Computed values

r2SCAN gives Y2FeIr4P3 (space group P-4m2) an average Bader volume per Y atom of 13.9 Å³, an average Bader volume per Fe atom of 10.9 Å³, an average Bader volume per Ir atom of 19.6 Å³ and an average Bader volume per P atom of 14.4 Å³. SCAN gives AlAuSiSe₄ (space group I-4) an orientationally averaged effective hole mass (harmonic average) of 1.069 m0. r2SCAN with hybrid band edges gives amorphous Sm0.9Nb0.1O1.16N0.29 on GaN (remark: a learned potential made the glass; 4f levels left out) a valence band offset (VBO, barrier for holes from GaN into Sm₀.₉Nb₀.₁O₁.₁₆N₀.₂₉) of -0.644 eV. r2SCAN gives PbCoS2 (space group P4/nmm) (spins alternating (100) planes) (remark: doubtful) a highest spin moment of any atom of 1.177 μ_B. SCAN predicts that B2 GaRu (space group Pm-3m) (ε_biax = -0.75% in the (001) plane) has a mean atomic volume of 13.2 A^3/atom. In experiments on unstrained GaRu (Pm-3m), the volume is 13.64 Å³/atom (diffraction). r2SCAN gives GaAgBa (space group P2₁3) an abs. cross section per particle volume (small sphere in water, 400–700 nm) of 21 μm²/μm³ and an abs. cross section per particle volume (small sphere in water, 700–1350 nm) of 5.2 μm²/μm³. PBE0 gives Al_{In}-C_{O} in cubic indium(III) oxide a metastable triple donor level (3+/2+) above Ev of 1.88 eV. r2SCAN+rVV10 with HSE06 band edges gives Se vacancy in Ge2As2Se5 (space group P-3m1) (site 2d at 1/3 2/3 0.41, in the growth that favours it most) (remark: further charges may be stable; By its imaginary polar vibration the perfect crystal would distort at 0 K, and these numbers are for the undistorted form) an E_form (EF at midgap) of 0.54 eV. r2SCAN+SOC gives BiRhS (space group P213) (remark: The undoped crystal's own electrons and holes change the coefficient by 10 μV/K or more up to 10¹⁹ per cm³ at 600 K and up to 10²⁰ at 900 K, and the second set's often at heavier doping and lower temperature too. Those values hang on the gap, and on giving electrons and holes the same relaxation time. r2SCAN usually makes a gap too narrow. HSE06 gives these bands a gap of 0.74 eV) a thermopower of the undoped material at 300 K assuming DOS-proportional scattering of 667 μV K⁻¹, a thermopower of the undoped material at 600 K assuming DOS-proportional scattering of 354 μV K⁻¹ and a thermopower of the undoped material at 900 K assuming DOS-proportional scattering of 228 μV K⁻¹. r2SCAN predicts that Ir₃TiMg₂ (space group Cmmm) has a mean atomic volume of 14.7 A^3/atom. r2SCAN with HSE06 band edges gives the C_{O} defect in triclinic silver dimolybdate (Wyckoff position 2i (0.14, 0.75, 0.84)) a transition level (4+/3+) above Ev of 1.46 eV, a transition level (4+/3+) below Ec of 1.62 eV, a transition level (3+/+) above Ev of 1.51 eV, a transition level (3+/+) below Ec of 1.57 eV, a double acceptor level (-/2-) above Ev of 2.18 eV and a double acceptor level (-/2-) below Ec of 0.91 eV. r2SCAN+SOC predicts that the neutral Sb_{Ga} defect (site 1 of 3) in Ga₃NAsSb (space group Cm) (periodic cell with 36 atoms) has a density of states N(E) averaged over approximately EF ± 0.4 eV of 0.155 states/eV per atom. r2SCAN+rVV10 gives the (11-22) surface plane of Pb₃Dy₅N (space group P6₃/mcm) a surface energy of 1.14 J m-2. r2SCAN predicts that the (100) surface plane of FeRuTi₆ (space group I4/mmm) (6.3-Å-thick slab) has an avg. NN distance rNN of 2.565 Å, a film thickness t from the outermost nuclear positions of 4.265 Å and a shortest interatomic distance of 2.460 Å. r2SCAN+U predicts that Ti₄Ca₄O₁₁ (space group P1) has an elastic stiffness C11 of 251 GPa, an elastic stiffness C12 of 105 GPa, an elastic stiffness C13 of 101 GPa, an elastic stiffness C22 of 238 GPa, an elastic stiffness C23 of 99.5 GPa and an elastic stiffness C33 of 315 GPa. PBEsol gives AlInSrS₄ (space group P4/nbm) a C44 of 14.73 GPa, an isotropic Poisson ratio (VRH) of 0.270, a polycrystalline P-wave velocity of 4.275 km s⁻¹, a polycrystalline shear wave velocity of 2.400 km s⁻¹ and a θD from elastic constants of 273.4 K. r2SCAN predicts that r-Al₂Ti has a Drude plasma frequency of 3.37 eV, an RMS Fermi velocity of 4.65 ×10⁵ m/s, a ρλ of 21.2 ×10⁻¹⁶ Ω m², a minimum plasma frequency of 2.70 eV, a Drude plasma energy (maximum over directions) of 3.66 eV and a product of bulk resistivity and mean free path (ρ0λ) along the optimal axis of 17.6 ×10⁻¹⁶ Ω m². PBEsol predicts that CuMgSe₂ (space group Cm) (remark: without LO-TO splitting) has a highest phonon wavenumber at q = 0 (without LO–TO splitting) of 283 1/cm. r2SCAN predicts that the (10-14) surface plane of Hf₃CaO₇ (space group R-3m) has a surface energy of 0.89 J m-2. PBEsol gives RuSi (space group C2/m) a ⟨dNN⟩ (Ru site, 4-fold coordination) of 2.434 Å. r2SCAN+rVV10 gives the (101) surface plane of In₄Sb₃Se (space group I-42m) (top layer In, then Sb and In) a work function of 3.97 eV. r2SCAN predicts that the (201) surface plane of BeCrNdB₃ (space group Cmmm) has a surface energy of 1.93 J m-2. r2SCAN gives Sr2Al2SiO7 (space group P21) (remark: signs depend on the cell's orientation) an electronic EO coefficient r43^el of -0.06 pm/V, an electronic EO coefficient r12^el of 0.07 pm/V, an electronic EO coefficient r41^el of -0.08 pm/V, an electronic EO coefficient r22^el of 0.14 pm/V, an electronic EO coefficient r32^el of -0.06 pm/V and an electronic EO coefficient r52^el of -0.08 pm/V. r2SCAN predicts that Ni₁₀CoFe (space group C2/m) has a crystallographic density Dx of 9.125 g/cm³, an avg. NN distance rNN of 2.451 Å, a unit-cell parameter a of 6.997 Å, a lattice constant b of 6.992 Å, a c-axis lattice parameter of 5.507 Å and a lattice angle β of the conventional cell of 108.6 °.